DFT results

r2SCAN+U shifted to the HSE06 gap run on LiCrV(P2O7)2 (P1, triclinic) finished: RI (long-wavelength limit) = 1.77, electronic dielectric constant = 3.13, optical constant n at 589 nm = 1.83, long-wavelength refractive-index anisotropy = 0.101, 589 nm birefringence = 0.123, direct optical absorption onset E_onset at 1 μm⁻¹ = 2.66 eV
r2SCAN+rVV10 shifted to the HSE06 gap run on C22H20N2O18U2 (P-1, triclinic) finished: RI (long-wavelength limit) = 1.78, electronic dielectric constant = 3.16, optical constant n at 589 nm = 1.82, long-wavelength refractive-index anisotropy = 0.258, 589 nm birefringence = 0.289, Abbe number = 20
r2SCAN+rVV10 shifted to the HSE06 gap run on Cs2Tl2CaCl6 (C2/m, monoclinic) finished: RI (long-wavelength limit) = 1.75, electronic dielectric constant = 3.07, optical constant n at 589 nm = 1.79, long-wavelength refractive-index anisotropy = 0.032, 589 nm birefringence = 0.036, Abbe number = 29
r2SCAN shifted to the HSE06 gap run on La2AcGaN4 (Cmcm, orthorhombic) finished: RI (long-wavelength limit) = 2.67, electronic dielectric constant = 7.14, optical constant n at 589 nm = 2.91, long-wavelength refractive-index anisotropy = 0.123, 589 nm birefringence = 0.270, direct optical absorption onset E_onset at 1 μm⁻¹ = 1.81 eV
r2SCAN+rVV10 shifted to the HSE06 gap run on HgAs2 (P-3m1, trigonal) finished: RI (long-wavelength limit) = 3.61, electronic dielectric constant = 13.0, optical constant n at 589 nm = 5.17, long-wavelength refractive-index anisotropy = 0.206, 589 nm birefringence = 1.214, direct optical absorption onset E_onset at 1 μm⁻¹ = 1.61 eV
r2SCAN+rVV10 shifted to the HSE06 gap run on Cs3Ce2BiTe6 (C2/m) finished: RI (long-wavelength limit) = 2.36, electronic dielectric constant = 5.59, optical constant n at 589 nm = 2.50, long-wavelength refractive-index anisotropy = 0.124, 589 nm birefringence = 0.161, Abbe number = 13
r2SCAN shifted to the HSE06 gap run on Tb2Ti2O7 (terbium titanate) (Fd-3m, cubic) (remark: 4f levels left out) finished: RI (long-wavelength limit) = 2.19, electronic dielectric constant = 4.80, optical constant n at 589 nm = 2.26, Abbe number = 24, direct optical absorption onset E_onset at 1 μm⁻¹ = 4.51 eV, computed blueshift of the absorption onset from the bandgap = 0.02 eV
r2SCAN shifted to the HSE06 gap run on Cs2KGdF6 (I4/m, tetragonal) finished: RI (long-wavelength limit) = 1.47, electronic dielectric constant = 2.16, optical constant n at 589 nm = 1.48, long-wavelength refractive-index anisotropy = 0.001, 589 nm birefringence = 0.001, Abbe number = 92
r2SCAN+rVV10 shifted to the HSE06 gap run on GdI2Cl (C2/m) finished: RI (long-wavelength limit) = 1.90, electronic dielectric constant = 3.62, optical constant n at 589 nm = 1.95, long-wavelength refractive-index anisotropy = 0.089, 589 nm birefringence = 0.103, Abbe number = 24
r2SCAN shifted to the HSE06 gap run on La2MnO2Se2 (P-4m2, tetragonal) finished: RI (long-wavelength limit) = 2.34, electronic dielectric constant = 5.48, optical constant n at 589 nm = 2.46, long-wavelength refractive-index anisotropy = 0.079, 589 nm birefringence = 0.107, Abbe number = 14
r2SCAN+U shifted to the HSE06 gap run on LiNiF4 (C2/m, monoclinic) finished: RI (long-wavelength limit) = 1.66, electronic dielectric constant = 2.77, optical constant n at 589 nm = 1.71, long-wavelength refractive-index anisotropy = 0.264, 589 nm birefringence = 0.300, Abbe number = 21
r2SCAN+U shifted to the HSE06 gap run on Fe7Ti3O15 (Cc, monoclinic) finished: RI (long-wavelength limit) = 2.44, electronic dielectric constant = 5.96, optical constant n at 589 nm = 2.55, long-wavelength refractive-index anisotropy = 0.139, 589 nm birefringence = 0.126, direct optical absorption onset E_onset at 1 μm⁻¹ = 1.53 eV
r2SCAN shifted to the HSE06 gap run on Ti2O(PO4)2·H2O (P21, monoclinic) finished: RI (long-wavelength limit) = 1.88, electronic dielectric constant = 3.53, optical constant n at 589 nm = 1.93, long-wavelength refractive-index anisotropy = 0.042, 589 nm birefringence = 0.050, Abbe number = 25
r2SCAN+rVV10 shifted to the HSE06 gap run on C8H7CuIN3 (P-1, triclinic) finished: RI (long-wavelength limit) = 1.97, electronic dielectric constant = 3.90, optical constant n at 589 nm = 2.09, long-wavelength refractive-index anisotropy = 0.392, 589 nm birefringence = 0.483, direct optical absorption onset E_onset at 1 μm⁻¹ = 2.67 eV
r2SCAN+rVV10 shifted to the HSE06 gap run on MgMoO4 (C2/c) finished: RI (long-wavelength limit) = 2.10, electronic dielectric constant = 4.43, optical constant n at 589 nm = 2.16, long-wavelength refractive-index anisotropy = 0.228, 589 nm birefringence = 0.250, Abbe number = 25; vs experiment: MgMoO4 (C2/m): refractive index 1.84 (powder, at 589 nm, greatest principal value, grain immersion in white light)
r2SCAN+U shifted to the HSE06 gap run on BaFe4Ti2O11 (C2/c, monoclinic) finished: RI (long-wavelength limit) = 2.29, electronic dielectric constant = 5.24, optical constant n at 589 nm = 2.41, long-wavelength refractive-index anisotropy = 0.163, 589 nm birefringence = 0.186, Abbe number = 14